Simulation summary

| Compound | Space group | Case | Theory | Remark | Result | observed |
|---|---|---|---|---|---|---|
| NbMn4Sn | F-43m | - | r2SCAN | - | maximum local spin magnetic moment μ_spin within a sphere 2.76 μB; energy of the lowest competing magnetic order relative to the lowest altermagnetic order -83 meV per magnetic atom | - |
| SrLaMnSbO6 | Pc | - | r²SCAN+U | - | heat of formation -2.73 eV per atom | - |
| AgTlTe | Cmcm | - | WC | doubtful: it includes the strain energy of another functional's geometry | heat of formation -0.12 eV per atom | AgTlTe (Pnma): formation enthalpy = -64 kJ/mol (at 298 K, by electromotive force measurements) |
| TaV3Mn4 | Pmmm | - | r2SCAN | - | volume 13.6 Å^3/atom | - |
| CdI2-type VCl2 | P-3m1 | at 600 K | r²SCAN+U+rVV10 | - | lattice contribution to the thermal conductivity parallel to a 8.0 W/m·K; b-axis lattice thermal conductivity 8.0 W/m·K; κ_lat (c axis) 0.78 W/m·K | - |
| Ca2YMn3O9 | Pnma | - | HSE06 | - | calculated band gap in one spin channel 4.26 eV | - |
| Ga2AlN3 | Imm2 | native Ga interstitial | r²SCAN with HSE06 band edges | - | (0/+) defect level above the top of the valence band 3.47 eV; (0/+) defect level below the bottom of the conduction band 0.30 eV; (-/0) defect level above the top of the valence band 3.76 eV; (-/0) defect level below the bottom of the conduction band 0.00 eV | - |
| HfS2 | Fd-3m | Hf vacancy | r²SCAN with HSE06 band edges | further charges may be stable | (0/2+) defect level above the top of the valence band 0.54 eV; (0/2+) defect level below the bottom of the conduction band 0.89 eV; (2-/0) defect level above the top of the valence band 0.99 eV; (2-/0) defect level below the bottom of the conduction band 0.44 eV; (4-/2-) defect level above the top of the valence band 1.05 eV; (4-/2-) defect level below the bottom of the conduction band 0.39 eV | - |
| Ti2PdC | Cmcm | - | r2SCAN | - | CIE 1976 lightness 76; CIE a* 3; b* 2; chroma C* 3 | - |
| rock salt CdO | - | CB electrons | r²SCAN with spin–orbit coupling | The undoped crystal's own electrons and holes change the coefficient by 10 μV/K or more up to 10¹⁸ per cm³ at 300 K, up to 10¹⁹ at 600 K and up to 10¹⁹ at 900 K, and the second set's often at heavier doping and lower temperature too. Those values hang on the gap, and on giving electrons and holes the same relaxation time. r2SCAN usually makes a gap too narrow. HSE06 gives these bands a gap of 0.88 eV | maximum S²σ/τ at room temperature 1.3 ×10¹⁰ W/(m K² s); maximum S²σ/τ at 600 K 3.2 ×10¹⁰ W/(m K² s); maximum S²σ/τ at 900 K 5.8 ×10¹⁰ W/(m K² s) | - |
| FeSn | - | (10-11) film, about 8 Å thick, with In for the outermost Sn | HSE06 | - | N(E) within ~0.2 eV of EF 0.336 states/eV per atom; spin polarization near the Fermi level -11.77 %; maximum atom-resolved spin moment 2.997 μB | - |
| MgNiAl4O8 | R3m | - | r²SCAN+U | - | compression modulus 208 GPa | - |
| antifluorite K2O | Fm-3m | - | PBEsol | - | min. optical phonon freq. at Γ (imag. as negative) 155.7 cm^-1 | - |
| β-Ca3Al2N4 | - | - | r2SCAN | - | convex hull distance ΔE_hull 0.0 meV per atom; cohesive energy of the solid 4.96 eV per atom; D_calc 3.21 g/cm3 | Ca3Al2N4 (monoclinic, first polymorph): density = 3.097 g/cm³ (single crystal, calculated from X-ray cell) |
| La2CuPdO6 | R-3 | - | r2SCAN | - | magnetic moment 0.10 μB/atom | - |
| MAX-phase Cr2AlC | - | - | r2SCAN | - | αV/3 at 1000 K 11.8 ×10⁻⁶ K⁻¹; αV/3 at 1300 K 12.0 ×10⁻⁶ K⁻¹ | - |